Calculated properties

Q: What does HSE06 give for FePt$_2$SbO$_8$ [Imm2] (remark: without scattering by spins)?
A: The 300 K lattice thermal conductivity (LTC) along a from the Peierls–Boltzmann equation using HSE06 is 27.87 W/(m·K), the κ$_L$ along b at room temperature (BTE, HSE06) is 33.40 W/(m·K), the c-axis κ$_l$ at room temperature obtained by solving the BTE at the HSE06 level is 44.05 W/(m·K), the average lattice thermal conductivity without isotope scattering at room temperature from the Boltzmann transport equation using HSE06 is 35.43 W/(m·K) and the BTE-calculated κ$_{latt}$ in the direction of easiest heat flow at room temperature (DFT-HSE06) is 44.05 W/(m·K).

Q: What does r2SCAN give for SrCu2Sb2 [C2/m]?
A: The cell volume per atom is 22.7 Å³ per atom.

Task: estimate the r2SCAN result for BaMn$_2$N$_3$ [Cmcm] (remark: metallic, and in good metals electrons carry most of the heat).
Answer: bulk/shear modulus ratio 2.90, longitudinal sound velocity v$_L$ 4.00 km s⁻¹, speed of sound (transverse waves) 1.95 km s⁻¹, average sound velocity 2.19 km s⁻¹, θ$_D$ 261 K and minimal lattice thermal conductivity (k$_{min}$) 0.70 W/(m·K)

Q: What does r2SCAN with HSE06 band edges give for N vacancy in MgGeN2 [I-42d] (in equilibrium with the phases into which the crystal would decompose)?
A: The formation energy with the Fermi level at midgap is 1.67 eV.

Q: What does PBEsol give for magnesium sulfate (MgSO$_4$) [Pmn2$_1$] (remark: without LO-TO splitting)?
A: The highest phonon wavenumber at q = 0 (without LO–TO splitting) is 1184 1/cm.
As measured, MgSO4 (Pnma) has a highest zone-centre phonon of 1256 cm⁻¹ (powder, Raman spectroscopy).

Task: estimate the r2SCAN+U result for BaCo$_2$Sn$_4$O$_{11}$ [C2/c].
Answer: density of states effective mass for electrons 0.29 mₑ, effective conduction band density of states (300 K) 4e+18 cm⁻³, gap to the next-higher conduction band in the same spin channel 1.02 eV, hole eff. mass 3.2 mₑ, density-of-states mass m$_d$* for holes 3.9 mₑ and effective DOS N$_v$ (T = 300 K) 1.9e+20 cm⁻³

Q: What does r2SCAN+rVV10 shifted to the HSE06 gap give for GeH$_2$I$_2$ [C2/m]?
A: The refractive index for 589 nm light polarised parallel to the c-axis is 2.49, the refractive index n along [010] at λ = 589 nm is 2.76 and the RI (589 nm, ⊥ bc plane) is 2.78.

Q: What does r2SCAN shifted to the HSE06 gap give for Na4Sm3TmS8 [R-3m]?
A: The n(0) is 2.23, the clamped-ion dielectric permittivity ε(∞) is 4.98, the refractive index n (λ = 589 nm) is 2.34, the long-wavelength Δn is 0.122, the Δn(589 nm) is 0.151 and the Abbe value is 14.

Task: estimate the HSE06 result for the (100) surface of CaPdAgSi2 [I-4m2] (6.3 Å film).
Answer: calculated band gap 0.00 eV

Q: What does r2SCAN give for LaHfPd$_2$ [R$\bar{3}$m]?
A: The closest Hf–Pd contact distance is 2.73 Å and the closest La–Pd contact distance is 3.18 Å.

Task: estimate the revPBE result for hcp cadmium.
Answer: second-order elastic constant C$_{33}$ 33.3 GPa, second-order elastic constant C$_{44}$ 8.5 GPa and second-order elastic constant C$_{66}$ 12.0 GPa
When it is measured, the C33 is 51.22 GPa (single crystal, 300 K), the C44 is 18.5 GPa (hexagonal, single crystal, 293 K, isothermal) and the C66 is 37.4 GPa (hcp, single crystal, 298 K).

Q: What does r2SCAN+rVV10 give for ZrO$_2$ (101) (P4$_2$/nmc) on a Pd (111) (Fm$\bar{3}$m) substrate (remark: an idealized interface; this method failed its lab check)?
A: The inverse interface capacitance 1/C$_i$ (ions frozen) is -0.1 m²/F and the added EOT (electronic response only) is 0.0 Å.

Task: estimate the r2SCAN+rVV10 result for rutile-type calcium bromide [P4$_2$/mnm].
Answer: average partial charge on calcium by Bader partitioning 1.58 e and average partial charge on bromine by Bader partitioning -0.79 e

Q: What does r2SCAN give for La$_2$HfCo$_9$ [R$\bar{3}$m]?
A: The D(E$_F$) with spin-orbit interaction is 0.92 per eV per atom and the SOC-corrected cohesive energy is 4.58 eV atom⁻¹.

Task: estimate the PBEsol result for Sn3As4 [P-43m].
Answer: ΔH$_f$ -0.02 eV atom⁻¹

Task: estimate the r2SCAN result for Ba$_2$CuSi$_2$O$_7$ [P$\bar{4}$2$_1$m] (external pressure of 2 GPa).
Answer: calculated band gap 1.28 eV

Task: estimate the r2SCAN+rVV10 with HSE06 band edges result for an O-for-As substitution (O$_{\mathrm{As}}$) in K$_3$Al$_2$As$_3$ [P2$_1$/m] (Wyckoff 2e, fractional coordinates (0.67, 0.25, 0.26), defect formation energy minimized over allowed chemical potentials) (remark: further charges may be stable).
Answer: formation energy with the Fermi level at midgap 0.92 eV

Q: What does r2SCAN give for Zr$_4$O [Pm$\bar{3}$m]?
A: The R(450 nm) is 63 %, the R(550 nm) is 63 %, the R(633 nm) is 62 % and the R(650 nm) is 62 %.

Task: estimate the PET-OMat-S (machine-learned potential) result for GaAlSb$_2$ [R3m].
Answer: cell volume per atom 30.1 Å³ per atom

Task: estimate the r2SCAN result for Ca$_2$GaGe$_3$ [Fmmm].
Answer: unscreened free-carrier plasma energy ħω_p 4.89 eV, smallest principal Drude plasma energy ħω_p 2.80 eV, lowest plasmon excitation energy 13.49 eV, −ε$_1$/ε$_2$ at 633 nm 0.19, α$_s$ (opaque sample) 44 % and luminous transmittance T$_{lum}$ for a 10 nm thin film 34 %

Q: What does PBEsol give for IrHgTe$_4$ [P2/m] (remark: without LO-TO splitting)?
A: The highest phonon wavenumber at q = 0 (without LO–TO splitting) is 180 1/cm.

Q: What does GFN1-xTB (tight binding) give for Si$_3$C [C2/m] (under biaxial strain of -1.5% in the (001) plane)?
A: The density of states within about 0.2 eV of the Fermi energy is 0.323 states/eV per atom, the energy relative to the unstrained structure is 3.974 meV atom⁻¹ and the average in-plane normal stress (+ tensile, − compressive) is -2.571 GPa.

Q: What does dielectric-dependent PBE0 give for a-SiZrO$_4$ on a 4H-SiC substrate (remark: a learned potential made the glass)?
A: The calculated energy gap of the insulator is 7.31 eV.

Task: estimate the r2SCAN result for Tc$_3$N$_2$ [R$\bar{3}$m].
Answer: modulus of rigidity (G) 176 GPa and E 456 GPa

Q: What does r2SCAN give for Na$_6$ZnSi$_2$ [C2/m]?
A: The principal EFG component V$_{zz}$ at the Zn site is -13.4 ×10²¹ V/m², the Zn-site field-gradient asymmetry parameter is 0.06, the Zn quadrupolar coupling constant C$_Q$ (absolute value) is 39.4 MHz, the Zn NQR frequency ν$_{NQR}$ (highest line) is 11.8 MHz, the principal EFG component V$_{zz}$ at the Si site is 1.11 ×10²¹ V/m² and the Si-site field-gradient asymmetry parameter is 0.03.

Task: estimate the r2SCAN result for CrB-type calcium monosilicide [Cmcm].
Answer: Si 3p PDOS per atom integrated over occupied states 3.6 and silicon 3p band centre (filled states only, Fermi level at zero) -2.85 eV

Task: estimate the r2SCAN+rVV10 result for TaS$_3$ (10$\bar{1}$) (P2$_1$/m) on a ZnO (10$\bar{1}$0) (P6$_3$mc) substrate (remark: this method failed a lab check: work of separation).
Answer: work of separation 0.574 J/m2

Q: What does r2SCAN+DMFT at 600 K with a fixed double counting, paramagnetic give for Fe$_2$Co$_3$Al [P$\bar{3}$m1] (double counting: fixed, bands: r2scan, kelvin: 600)?
A: The DMFT-calculated electronic gap of the paramagnet is 0.0 eV, the maximum persistent local magnetic moment along one axis in the paramagnetic state (DMFT) is 2.49 μ_B and the maximum DMFT instantaneous local moment √⟨m_z²⟩ is 2.73 μ_B.

Task: estimate the r2SCAN result for LaZn$_2$Al [Cmcm].
Answer: mean Bader atomic volume of lanthanum 22.9 Å^3, mean Bader atomic volume of zinc 20.0 Å^3 and mean Bader atomic volume of aluminum 19.5 Å^3

Q: What does r2SCAN give for Nb$_2$Fe [Imma]?
A: The incompressibility is 165 GPa.

Task: estimate the r2SCAN+rVV10 result for C$_5$H$_9$N$_9$O$_2$S [P$\bar{1}$].
Answer: elastic stiffness constant C$_{44}$ 11.9 GPa, elastic stiffness constant C$_{55}$ 10.5 GPa, elastic stiffness constant C$_{66}$ 14.5 GPa, elastic stiffness constant C$_{14}$ -3.8 GPa, elastic stiffness constant C$_{15}$ 1.9 GPa and elastic stiffness constant C$_{16}$ -7.1 GPa

Task: estimate the r2SCAN+rVV10 with HSE06 band edges result for a BaZrO$_3$ (110) (Pm$\bar{3}$m)/MgSc$_2$S$_4$ (110) (Fd$\bar{3}$m) stack.
Answer: VBM of BaZrO$_3$ relative to MgSc$_2$S$_4$ -1.90 eV and CBM of BaZrO$_3$ relative to MgSc$_2$S$_4$ 0.18 eV